Simulation summary

HfTiSn in P-62m | DFT-r2SCAN | plasma frequency: 2.52 eV | rms Fermi velocity: 3.16 ×10⁵ m/s | resistivity times mean free path: 25.2 ×10⁻¹⁶ Ω m² | lowest plasma frequency: 1.49 eV | highest plasma frequency: 3.82 eV | resistivity times mean free path along best axis: 10.8 ×10⁻¹⁶ Ω m²
Y3CoNi2 in #123 | MACE-MPA-0 (machine-learned potential) | lowest optical phonon at the zone centre (negative if imaginary): 60.05 cm⁻¹
TmCoSi in #62 | DFT-r2SCAN | net moment without 4f moments: 0.00 μB per formula unit
RbTl2LaI6 in #146 | r2SCAN+rVV10 | field gradient Vzz (Rb): 1.91 ×10²¹ V/m² | field gradient's asymmetry (Rb): 0.00 | quadrupole coupling size (Rb): 6.17 MHz | highest NQR line (Rb): 3.09 MHz | field gradient Vzz (La): -0.82 ×10²¹ V/m² | field gradient's asymmetry (La): 0.00
CuScHfS4 in #74, aluminum incorporated on the hafnium sublattice | r2SCAN with HSE06 band edges | transition level above valence band (0/-1): 0.01 eV | transition level below conduction band (0/-1): 0.89 eV
TaVBr6 in #162 | r2SCAN+U+rVV10 | nearest neighbours (Ta–Br): 2.57 Å | nearest neighbours (V–Br): 2.62 Å
magnesium orthogermanate in #74, at a pressure of 4 GPa | DFT-PBEsol (remark: without LO-TO splitting) | top optical phonon: 793 cm⁻¹ [experiment: Mg2GeO4 (Fd-3m) at ambient pressure: highest zone-centre phonon = 777 cm⁻¹ (powder, Raman)]
RbCoIrS3 in #11 | DFT-r2SCAN | energy above hull: 20 meV/atom | cohesive energy: 4.31 eV/atom | density: 5.61 g/cm³ | formation energy with spin-orbit coupling: -0.734 eV/atom
a-Se-Ge-Te (27 at.% Ge and 17 at.% Te, balance Se) | r2SCAN+rVV10 (remark: a learned potential made the glass; its conductivities tend to be high) | Cahill-Pohl minimum thermal conductivity at 300 K: 0.24 W/(m K) | Cahill-Pohl minimum thermal conductivity at high temperature: 0.25 W/(m K) | longitudinal speed of sound: 2.11 km/s | transverse speed of sound: 1.17 km/s
C6H16N6O6 in #14 | r2SCAN+rVV10 shifted to the HSE06 gap | onset of direct absorption at 1 per μm: 4.81 eV | theoretical onset above band gap: 0.60 eV | onset of direct absorption at 10 per μm: 4.89 eV | direct absorption at 589 nm: 0.00 per μm | efficiency of an ideal solar cell 0.5 μm thick by direct absorption: 0.0 %
BiZnO3 in #146, at T = 300 K | DFT-r2SCAN | cubic forces at classical thermal displacements percent of harmonic: 17 | four phonon percent of heat carrying phonons scattering: 12 | tunnelling percent of conductivity: 28
Sc3Co4Pd2In3 in #164, (11-20) surface plane | DFT-r2SCAN | work function: 4.13 eV